DFT results

Formula  Symmetry  Case  Functional  Atomic volume [Å³ per atom]  observed
As6 B1 Ga2 In3  No. 156  -  GFN1-xTB (tight binding)  23  -
Nb4 Si4 Ta1 Ti1  No. 83  +0.5% (001) biaxial strain  HSE06 hybrid DFT  16  -
ErAs  Fm-3m  -  r2SCAN meta-GGA  24  volume = 23.54 Å³/atom (diffraction)
C3 N6 Sc2  No. 167  -  r2SCAN meta-GGA  13  -
C10H6Cl4CuI2N2  No. 12  -  r²SCAN+rVV10  16  -
Mn2 N1  No. 194  -  HSE06 hybrid DFT  8  -
Ag4 Al1 S8 Y3  No. 12  -  r²SCAN+rVV10  21  -
Sn1 Te4 Zr1  No. 36  -  r²SCAN+rVV10  32  -
Heusler LiPd2Ga  No. 225  -  r2SCAN meta-GGA  14  -
Au2 In1 Pd1  No. 119  -  HSE06 hybrid DFT  18  -
B4 Ga1 Mo4  No. 71  -  r2SCAN meta-GGA  11  -
Sc2NbMo3  R-3m  -  PET-MAD-S 1.6 (machine-learned potential)  19  -
I1 P5 Sr8  No. 82  -  r²SCAN+rVV10  29  -
In5 Pu1  No. 65  -  r2SCAN meta-GGA  25  -
A-La2O3  -  -1.5% uniaxial strain parallel to [1-100]  HSE06 hybrid DFT  16  unstrained La2O3 (Ia-3): volume = 18.62 Å³/atom (diffraction)
Mg4CuPdGe2  P-6m2  +1% uniaxial strain along [1-100]  r2SCAN meta-GGA  18  -